Calculated properties

HfWSi (P-62m) | r2SCAN | atomic volume 16.4 Å³/atom
Ba2GeTcO6 (Cmmm) | r²SCAN+rVV10 | atomic volume 12.5 Å³/atom
K3ScO6 (P63/m) | r2SCAN | atomic volume 17.8 Å³/atom
BiNaTeSe (P3m1), 1 + 1 superlattice | r2SCAN | atomic volume 36.9 Å³/atom
In3Ir (I4/mmm) | r2SCAN | atomic volume 23.3 Å³/atom
RhBe3 (P63/mmc) | r2SCAN | atomic volume 9.3 Å³/atom
Li3In2 (R-3m) | PBE | atomic volume 19.4 Å³/atom; vs expt.: volume 19.18 Å³/atom (diffraction)
ZrGeO4 (I41/a) | rigid-ion Morse (force field) | atomic volume 10.5 Å³/atom; vs expt.: volume 10.41 Å³/atom (diffraction)
GaTi3 (Pm-3m) | r2SCAN | atomic volume 16.1 Å³/atom; vs expt.: GaTi3 (P63/mmc): volume 16.54 Å³/atom (diffraction)
GaAgCs2F6 (C2/m) | r²SCAN+rVV10 | atomic volume 17.5 Å³/atom
omega-titanium | PBEsol | atomic volume 16.5 Å³/atom; vs expt.: Ti (P63/mmc): volume 17.66 Å³/atom (diffraction)
(PBrCl2)(POBr3) (P-1) | r²SCAN+D4 | atomic volume 29.6 Å³/atom